Computed values

EuGaAl (P63/mmc) | DFT (r2SCAN) | volume per atom: 24.2 A^3/atom
half-Heusler NaMgP (F-43m) | r2SCAN+rVV10 | volume per atom: 20.9 A^3/atom
KBi(IO3)4 (Cc) | r2SCAN+rVV10 | volume per atom: 15.8 A^3/atom
Tl3TaS2Se2 (Fmm2) | DFT (PBE) | volume per atom: 31.5 A^3/atom
rh-In2O3 | DFT (r2SCAN) | volume per atom: 12.8 A^3/atom [expt.: volume = 12.61 Å³/atom (diffraction)]
A15 V3Si | DFT (PBE) | volume per atom: 13.1 A^3/atom [expt.: volume = 13.24 Å³/atom (diffraction)]
cubic AlP | revPBE+D3(BJ) | volume per atom: 20.0 A^3/atom
AgCuI2 (P-4m2) | r2SCAN+D4 | volume per atom: 30.6 A^3/atom
Li3Fe2O5 (Immm) | DFT (r2SCAN) | volume per atom: 8.4 A^3/atom
D023 HfAl3, (110)-plane biaxial strain: +1% | DFT (PBE) | volume per atom: 17.5 A^3/atom
TiGa2 (I4/mmm) | DFT (r2SCAN) | volume per atom: 16.0 A^3/atom
K2MnI4 (I-42m) | r2SCAN+U | volume per atom: 59.7 A^3/atom
Cs2TeSeS (Pnma) | r2SCAN+rVV10 | volume per atom: 36.7 A^3/atom
B2 CoAl (Pm-3m), +1% uniaxial strain along [001] | DFT (r2SCAN) | volume per atom: 11.3 A^3/atom
Pt3Ga (I4/mcm) | DFT (PBE) | volume per atom: 15.4 A^3/atom [expt.: Pt3Ga (P4/mbm): volume = 14.76 Å³/atom (diffraction)]
B2 IrAl (Pm-3m) | DFT (PBE) | volume per atom: 13.7 A^3/atom
ordered In0.5Ga0.5N (P-4m2) | SevenNet-0 (machine-learned potential) | volume per atom: 13.8 A^3/atom
KNi3P2 (C2/m) | DFT (r2SCAN) | volume per atom: 16.3 A^3/atom
NaNO2 (Imm2), +1% biaxial strain in the (010) plane | DFT-LDA | volume per atom: 12.2 A^3/atom [expt.: unstrained NaNO2 (Imm2): volume = 13.92 Å³/atom (diffraction)]
GaAs | PET-MAD-S 1.6+D3(BJ) (machine-learned potential) | volume per atom: 22.4 A^3/atom [expt.: volume = 22.59 Å³/atom (diffraction)]
WCl3 (R-3) | r2SCAN+rVV10 | volume per atom: 21.7 A^3/atom
PbSnSe2 (R-3m) | PET-OMAD-S (machine-learned potential) | volume per atom: 27.4 A^3/atom
calcite LuBO3 (R-3c) | DFT (PBEsol) | volume per atom: 11.2 A^3/atom [expt.: volume = 11.31 Å³/atom (diffraction)]
zinc-blende BeS, -3% [111] uniaxial strain | MS2 | volume per atom: 13.9 A^3/atom
H2SeO4 (P-4) | r2SCAN+rVV10 | volume per atom: 11.7 A^3/atom [expt.: H2SeO4 (P212121): volume = 11.54 Å³/atom (diffraction)]
PtCuAl (P3m1) | DFT (PBEsol) | volume per atom: 13.8 A^3/atom
ThNiSi (P63/mmc), spin polarisation off | DFT (r2SCAN) | volume per atom: 19.4 A^3/atom
CaPt4Si4 (I4/m) | DFT (r2SCAN) | volume per atom: 17.8 A^3/atom
alpha-P3N5 (C2/c) | DFT (r2SCAN) | volume per atom: 12.3 A^3/atom [expt.: P3N5 (Imm2): volume = 9.25 Å³/atom (diffraction)]
beta-cristobalite SiO2 (I-42d), (001)-plane biaxial strain: +2.25% | BKS (force field) (remark: doubtful) | volume per atom: 17.1 A^3/atom [expt.: unstrained SiO2 (P3221): volume = 13.03 Å³/atom (diffraction)]
CaInI3 (Cmcm) | r2SCAN+rVV10 | volume per atom: 38.8 A^3/atom
Cs2NaFe(CN)6 (P21/c) | DFT (r2SCAN) | volume per atom: 19.6 A^3/atom [expt.: volume = 19.83 Å³/atom (diffraction)]